Simulation summary

| Compound | Symmetry | Case | observed | Functional | Remark | Result |
|---|---|---|---|---|---|---|
| TaPdZn2 | #123 | - | - | OFR2 | - | heat of formation -0.23 eV per atom |
| AgGa(SeO4)2 | #12 | free carriers (electrons) | - | HSE06+SOC | - | maximum S²σ/τ at 300 K 2.7 ×10¹⁰ W/(m K² s); maximum S²σ/τ at 600 K 7.6 ×10¹⁰ W/(m K² s); maximum S²σ/τ at 900 K 14 ×10¹⁰ W/(m K² s) |
| AcPdIrO6 | #163 | - | - | HSE06 hybrid DFT | - | max abs(m) in Ir atomic spheres 0.89 μ_B; max abs(m) in O atomic spheres 0.11 μ_B |
| amorphous 77ZrO2·5GeO2·18TeO2 | - | - | - | r2SCAN+rVV10 | a learned potential made the glass | vibrational specific heat (harmonic, T = 100 K) 0.179 J/g·K; vibrational specific heat (harmonic, T = 150 K) 0.275 J/g·K; vibrational specific heat (harmonic, T = 200 K) 0.348 J/g·K; vibrational specific heat (harmonic, T = 250 K) 0.402 J/g·K; vibrational specific heat (harmonic, T = 300 K) 0.441 J/g·K; vibrational specific heat (harmonic, T = 400 K) 0.491 J/g·K |
| cubic Y2O3 | Ia-3 | Al on Y's site next to F on O's site | - | PBE0 | - | double donor level (+1/+2) above E_v 1.02 eV; donor level (0/+1) above E_v 5.38 eV; acceptor level (−1/0) above E_v 5.42 eV |
| largely disordered HfPt/amorphous Al2O3, interfacial oxygen 2 nm⁻² | - | - | - | r2SCAN meta-GGA | a learned potential made the glass; this method failed its lab check | Φ_m,eff 3.739 eV |
| D8m Mo5Si3 | - | - | - | isotropic Eliashberg theory in r2SCAN | - | isotropic Eliashberg T_c (r2SCAN, SOC-corrected where applicable) 1.3 K |
| hexagonal La2O3 | - | N_{O}–Si_{La} | - | r2SCAN meta-GGA | N_O–Si_La(+5) may not be converged; N_O(+4) may not be converged | association energy (N_{O}^{+4} + Si_{La}^{+1} -> (N_{O}-Si_{La})^{+5}, > 0 is attractive) 0.63 eV |
| HfTiNbSn | #99 | under biaxial strain of +0.8% in the (001) plane | - | r2SCAN meta-GGA | - | V/N 19.7 Å^3/atom |
| InTaO4(110) (P2/c) on an YAlO3(100) (Pnma) substrate | - | - | - | r2SCAN+rVV10 with HSE06 band edges | - | VBO (film − the substrate) 0.72 eV; CBO (film − the substrate) -1.28 eV |
| HfAu2Zn | #123 | - | - | HSE06 hybrid DFT | doubtful: it includes the strain energy of another functional's geometry | heat of formation -0.37 eV per atom |
| ZrSn(PO4)2 | #12 | - | - | r2SCAN meta-GGA | - | compression modulus 64 GPa |
| Ti3VO8 | #6 | - | - | PET-OMat-S (machine-learned potential) | - | polycrystalline shear modulus in the Voigt-Reuss-Hill approximation 26.10 GPa; polycrystalline Young's modulus (Hill) 70.52 GPa; Poisson's ratio (Voigt–Reuss–Hill average) 0.351; aggregate compressional wave velocity V_P 6.566 km/s; polycrystalline shear wave velocity 3.144 km/s; θ_D^el 410.1 K |
| Fm-3m Pt(111) on P3121 AlPO4(0001), fit 3 | - | - | - | r2SCAN+rVV10 with HSE06 band edges | this method failed a lab check: a barrier's change between two metals on one substrate | barrier height Φ_Bn 4.02 eV; barrier height Φ_Bp 3.82 eV |
| Sc3Rh2Si4 | #12 | - | - | r2SCAN meta-GGA | - | ratio of absorption cross-section to particle volume for a small sphere suspended in water at wavelengths of 400 to 700 nm 15 μm²/μm³; ratio of absorption cross-section to particle volume for a small sphere suspended in water at wavelengths of 700 to 1350 nm 5.5 μm²/μm³ |
| La7Sb | Fm-3m | - | - | r2SCAN meta-GGA | - | compression modulus 33 GPa |
| Cu2Hg0.75Fe0.25SiS4 | Pmn21 | random alloy | - | r2SCAN meta-GGA | - | mean absolute spin magnetic moment within Fe atomic spheres 3.25 μ_B |
| Tl2InPuCl8 | P2/m | - | - | r2SCAN+rVV10 | - | b-axis electron effective mass 24 m₀; m_e* at 2° from [10−1] 36 m₀ |
| langasite-type Ba3Ga3NbSi2O14 | - | - | - | r2SCAN meta-GGA | - | second-order elastic constant C11 150 GPa; second-order elastic constant C12 64.4 GPa; second-order elastic constant C13 74.5 GPa; second-order elastic constant C33 170 GPa; second-order elastic constant C44 57.2 GPa; second-order elastic constant C14 -4.6 GPa |
| MgRhSi | #62 | - | - | r2SCAN meta-GGA | - | imaginary dielectric function ε_2 (interband only) at 0.5 eV 49; imaginary dielectric function ε_2 (interband only) at 0.75 eV 33; imaginary dielectric function ε_2 (interband only) at 1 eV 18; imaginary dielectric function ε_2 (interband only) at 1.25 eV 21; imaginary dielectric function ε_2 (interband only) at 1.5 eV 28; imaginary dielectric function ε_2 (interband only) at 2 eV 17 |
| AuZn2Bi | #11 | without spin polarization | - | r2SCAN+rVV10 | - | V/N 20.6 Å^3/atom |
| Cu(111) (Fm-3m)/BaHCl(001) (P4/nmm) stack | - | - | - | r2SCAN+rVV10 | this method failed a lab check: work of separation | separation work 0.511 J/m^2 |
| Co2MnSn | #225 | at a temperature of 300 K | - | r2SCAN meta-GGA | - | Λ_median of heat-carrying phonons 27 nm; median heat-carrier speed 2.5 km/s; median lifetime of the phonons responsible for heat conduction 11 ps |
| Ba3FeUSe6 | #167 | - | - | r2SCAN+rVV10 | - | mean Bader basin volume V_Bader of Ba 26.9 Å³; mean Bader basin volume V_Bader of Fe 12.0 Å³; mean Bader basin volume V_Bader of U 22.3 Å³; mean Bader basin volume V_Bader of Se 33.3 Å³ |
| omega-Ti | - | Nb_{Ti} center (11-fold site), substitution level 1/48 | - | r2SCAN meta-GGA | - | DOS near E_F (about ±0.4 eV) 1.052 states/eV per atom |
| La2Y3Pd2 | C2/m | - | - | r2SCAN meta-GGA | - | second-order elastic constant C11 78.0 GPa; second-order elastic constant C12 32.5 GPa; second-order elastic constant C13 38.4 GPa; second-order elastic constant C22 74.7 GPa; second-order elastic constant C23 33.2 GPa; second-order elastic constant C33 68.3 GPa |
| C-type VP3O9 | - | - | - | r2SCAN+U | - | pressure derivative of the band gap -8.0 meV/GPa; calculated ∂E_g/∂(ln V) 0.45 eV; calculated dE_g^dir/d ln V 0.45 eV; logarithmic volume derivative of the magnetic moment 0.01; bulk modulus −V(∂P/∂V) 55.6 GPa |
| ScTi4C5 | #87 | spin-orbit: if heavy | - | r2SCAN with the coupling to phonons | - | Sommerfeld coefficient γ (r2SCAN, SOC-corrected where applicable) 7.29 mJ/(mol K²) |
| EuNpN3 | #74 | - | - | r2SCAN meta-GGA | - | mean imaginary dielectric constant ε₂ due to interband transitions at wavelengths of 800 to 2500 nm 5.0 |
| AgGaGeSe4 | #82 | free carriers (electrons) | - | r2SCAN+SOC | - | maximum power factor divided by relaxation time at 300 K with a Seebeck coefficient magnitude of at least 100 μV/K 1.7 ×10¹⁰ W/(m K² s); maximum power factor divided by relaxation time at 600 K with a Seebeck coefficient magnitude of at least 100 μV/K 18 ×10¹⁰ W/(m K² s) |
| Fe2RhPt6 | #12 | - | - | r2SCAN meta-GGA | - | V_zz at the Fe nucleus -1.28 ×10²¹ V/m²; iron electric field gradient (EFG) asymmetry parameter 0.82; V_zz at the Rh nucleus 1.45 ×10²¹ V/m² |
| Ca2Hf7O16 | #148 | - | volume = 12.21 Å³/atom (diffraction) | r2SCAN meta-GGA | - | V/N 12.2 Å^3/atom |